Formula  Space group  System  Method  Remark  Theoretical band gap Eg [eV]  experimental value
trigonal AlBNP  P3m1  at 2 GPa  WC  -  1.10  -
trigonal ordered Sn0.25Si0.25Ge0.5  P3m1  P3m1 order with 33% unlike pairs  HSE06  doubtful: the step to a band edge, which was taken from another method's bands, may not hold here  0.00  -
monoclinic TlCu2O4  C2/c  -  r2SCAN  -  0.27  -
trigonal SrBi2O6  P-31m  -  PBE  -  1.25  optical gap 2.0 eV (diffuse reflectance)
triclinic silver dimolybdate  -  -  r2SCANh  -  2.94  band gap 2.63 eV (diffuse reflectance)
KRaCl3  Cmcm  -  HSE06  -  6.16  -
antifluorite sodium selenide  -  -  GW (G₀W₀@PBE)  -  3.63  -
tetragonal Sc2Ni2In  P4/mbm  -  PBE  -  0.00  -
YThTeBr5  Pm  -  rev-vdW-DF2  -  1.60  -
tetragonal LiGaS2 (lithium gallium sulfide)  I-42d  -  r2SCAN+rVV10  -  3.64  LiGaS2 (orthorhombic Pna21): band gap 4.15 eV (single crystal, optical absorption)
hexagonal Zr3FeAl3Si2  P-62m  -  r2SCAN  -  0.00  -
monoclinic CaCl2 (calcium chloride)  C2/m  -  HSE06  -  6.78  CaCl2 (Pnnm): band gap 10.5 eV (single crystal, XPS and quantum yield)